Computed values

Calculations on monoclinic AlGaSrO₄ (P2₁) with DFT (r2SCAN) yield a density of 4.19 g/cm³.

Calculations on smithsonite (ZnCO₃) with DFT (r2SCAN) yield a hole mass (harmonic mean over directions) of 1.678 m_e.

Calculations on orthorhombic GdAsS (Pnma) with DFT (r2SCAN) yield a density of 6.85 g/cm³, an energy above competing phases of -78 meV/atom, a cohesive energy of 5.06 eV/atom and a states at Fermi level of 0.00 per eV per atom.

With DFT-PBE, we obtain for YLuTa2O8 (C2) a lattice constant a of 7.004 Å, a lattice constant b of 11.02 Å and a lattice constant c of 5.083 Å.

With DFT (r2SCAN), we obtain for NaTaN2 (R-3m) a magnetic moment of 0.00 μB/atom.

With DFT (r2SCAN), we obtain for orthorhombic Ta₃Ti₄Sc₃O₂₀ (Cmmm) a density of 5.85 g/cm³, an energy above competing phases of 29 meV/atom and a cohesive energy of 7.11 eV/atom.

Calculations on trigonal AlCuIr₂ (P3m1) with DFT-PBEsol yield a density of states within about 0.2 eV of the Fermi level of 0.808 states/eV per atom, a mean Fermi velocity of 2.852 10⁵ m/s, a shear modulus (Hill average) of 120.4 GPa, a Young's modulus (Hill average) of 309.5 GPa, an elastic constant C11 of 436.4 GPa and an elastic constant C12 of 154.1 GPa.

Calculations on tetragonal BiYO₂Cl₂ (P4mm) with DFT (r2SCAN) yield a magnetic moment of 0.00 μB/atom.

Calculations on monoclinic AuTlS₂ (C2/m) with DFT (r2SCAN) yield a density of 6.98 g/cm³, an energy above competing phases of 53 meV/atom and a cohesive energy of 3.04 eV/atom.

With DFT (LDA), we obtain for cubic IrScLiAs (F4̄3m) a magnetic moment of 0.00 μB/atom.

With r²SCAN+rVV10, we obtain for tetragonal ZrNBr (I4̄m2) a formation energy of -1.81 eV/atom.

Calculations on monoclinic Si₂CGe(010) (Cm) (6.8 Å thin film) with DFT-PBEsol yield a surface energy of 1.19 J/m2.

With r²SCAN+rVV10, we obtain for orthorhombic PdCa₂H₅ (Immm) (wavelength: 633, thickness: 10) a yellowness b* of 14, a chroma C* of 15, a share of sunlight that a flat surface absorbs of 56 %, a transmittance of daylight through a film 10 nm thick of 71 %, a width of the hyperbolic range of photon energy of 2.44 eV and a contrast of the reflectance between polarisations at 633 nm of 57 points.

Calculations on orthorhombic NaBBr₄ (Cmcm) with DFT (r2SCAN) yield an electronic permittivity by r2SCAN of 2.99.

Experimentally, unstrained SiC (phase not stated) has a hole mass of 1 m_e. With vdW-DF, we obtain for 24R-SiC (R3m) (biaxially strained by +1% in the (0001) plane) a hole mass (harmonic mean over directions) of 0.543 m_e.

With r²SCAN+rVV10, we obtain for monoclinic Mo₃WNa₄O₁₄ (P2₁) a density of 4.93 g/cm³, an energy above competing phases of 20 meV/atom and a cohesive energy of 5.45 eV/atom.

Calculations on BePO3F (R3) with DFT (r2SCAN) yield a formation energy of -2.72 eV/atom.

With DFT (r2SCAN), we obtain for Zn2Pt3O8 (R-3m) a volume of 11.5 Å³/atom.

Calculations on GaInAs2 (R-3m) with PET-OMat-S (machine-learned potential) yield a volume of 21.6 Å³/atom.

In experiments on K4GeSe4 (cubic), the density is 3.155 g/cm³ (203 K, X-ray density). Calculations on K4GeSe4 (Pnma) with r²SCAN+rVV10 yield a density of 3.11 g/cm³, an energy above competing phases of 31 meV/atom and a cohesive energy of 3.22 eV/atom.

With DFT-PBEsol, we obtain for trigonal GaIn₂N₃ (P3̄m1) a bulk modulus of 193 GPa.

Calculations on cubic Ag₃MgY₄ (Im3̄m) with DFT (r2SCAN) yield a density of 5.94 g/cm³, an energy above competing phases of 26 meV/atom and a states at Fermi level of 0.67 per eV per atom.

In the lab, NiKP3O9 (R3) shows a volume of 14.58 Å³/atom (diffraction). With DFT (r2SCAN), we obtain for rhombohedral NiKP₃O₉ (R3) a volume of 14.6 Å³/atom.

Calculations on hexagonal V₃Ga₃N₈ (P6̄) (+3% uniaxial deformation along [0001]) with MACE-MPA-0 (machine-learned potential) yield an energy relative to the unstrained cell of 6.396 meV/atom and a uniaxial stress, positive in tension of 5.104 GPa.